{"formula": "IrAl2", "sg": "Cmcm", "xc": "r2SCAN meta-GGA", "colour CIELAB (L*)": 70, "colour CIELAB (a*)": 1, "colour CIELAB (b*)": 3, "colour CIELAB (C*)": 3}
{"formula": "Cs2LiPO4", "sg": "Cmc21", "xc": "r2SCAN meta-GGA", "nearest neighbours (P–O) [Å]": 1.55, "nearest neighbours (Li–O) [Å]": 1.93, "nearest neighbours (Cs–O) [Å]": 3.03}
{"formula": "CoFe3O6", "sg": "R3", "xc": "HSE06 hybrid DFT", "calculated band gap [eV]": 2.87}
{"formula": "ZnFeNpO6", "sg": "P-31c", "xc": "r2SCAN+U", "formation energy [eV per atom]": -1.96}
{"formula": "Ga3BP4", "sg": "P-4m2", "case": "+0.75% biaxial strain in the (001) plane", "xc": "MACE-MPA-0+D3(BJ) (machine-learned potential)", "lowest optical phonon at the zone centre (negative if imaginary) [cm⁻¹]": 78.59}
{"formula": "V3C(010)", "sg": "Pnma", "case": "16.4 Å thin film", "xc": "HISS", "remark": "doubtful: it includes the strain energy of another functional's geometry", "surface energy [J/m²]": 2.94}
{"formula": "pseudowollastonite-type BaGeO3", "sg": "C2/c", "xc": "r2SCAN with HSE06 band edges", "remark": "only lower bounds", "p type limit above valence band [eV]": 1.35, "n type limit below conduction band [eV]": 0.64}
{"formula": "zincblende cadmium sulphide", "xc": "HSE06+D3", "calculated least direct gap [eV]": 2.19, "calculated band gap with spin-orbit coupling [eV]": 2.17, "density [g/cm³]": 4.89, "energy above competing phases [meV/atom]": -378, "lab value": "band gap = 2.4 eV (sphalerite), band gap = 2.5 eV, density = 4.82 g/cm³ (cubic)"}
{"formula": "In3AlAs4", "sg": "Pm", "case": "P1 order with 42% unlike pairs", "xc": "GGA-PBEsol", "formation energy [eV per atom]": -0.24}
{"formula": "Ag2SnTeS2", "sg": "Imm2", "case": "holes", "xc": "r2SCAN + SOC", "remark": "The undoped crystal's own electrons and holes change the coefficient by 10 μV/K or more up to 10¹⁹ per cm³ at 600 K and up to 10¹⁹ at 900 K, and the second set's often at heavier doping and lower temperature too. Those values, of which some even have their sign reversed, hang on the gap, and on giving electrons and holes the same relaxation time. r2SCAN usually makes a gap too narrow. HSE06 gives these bands a gap of 0.94 eV", "Seebeck coefficient at 300 K (doping 1e+18 per cm³) [μV/K]": 497, "Seebeck coefficient at 300 K (doping 1e+19 per cm³) [μV/K]": 302, "Seebeck coefficient at 300 K (doping 1e+20 per cm³) [μV/K]": 134, "Seebeck coefficient at 300 K (doping 1e+21 per cm³) [μV/K]": 35}
{"formula": "La2FeGa6", "sg": "Fm-3m", "xc": "r2SCAN meta-GGA", "elastic constant (C11) [GPa]": 154, "elastic constant (C12) [GPa]": 37.1, "elastic constant (C44) [GPa]": 33.0}
{"formula": "Ta5CN4", "sg": "P-6m2", "case": "neutral C vacancy, 40-atom cell, from the pure elements", "xc": "HSE06 hybrid DFT", "remark": "doubtful: it includes the strain energy of another functional's geometry", "formation energy [eV]": 2.02}
{"formula": "SrAu4Ge2", "sg": "C2/m", "xc": "r2SCAN meta-GGA", "colour CIELAB (L*)": 80, "colour CIELAB (a*)": -1, "colour CIELAB (b*)": 2, "colour CIELAB (C*)": 2}
{"formula": "Zn3BeO4", "sg": "I-42m", "xc": "r2SCAN meta-GGA", "strongest infrared line [cm-1]": 658, "strongest infrared line's intensity [km/mol]": 1687, "total infrared intensity [km/mol]": 4768, "highest polar longitudinal frequency [cm-1]": 789}
{"formula": "SrMoNiP2", "sg": "I-4m2", "xc": "r2SCAN meta-GGA", "plasma frequency [eV]": 2.80, "rms Fermi velocity [×10⁵ m/s]": 3.85, "resistivity times mean free path [×10⁻¹⁶ Ω m²]": 24.7, "lowest plasma frequency [eV]": 2.45, "highest plasma frequency [eV]": 2.95, "resistivity times mean free path along best axis [×10⁻¹⁶ Ω m²]": 23.6}
{"formula": "La2AgAl3", "sg": "Fmmm", "xc": "r2SCAN meta-GGA", "width of hyperbolic range [eV]": 0.00, "mean interband ε2 from 800 to 2500 nm": 28}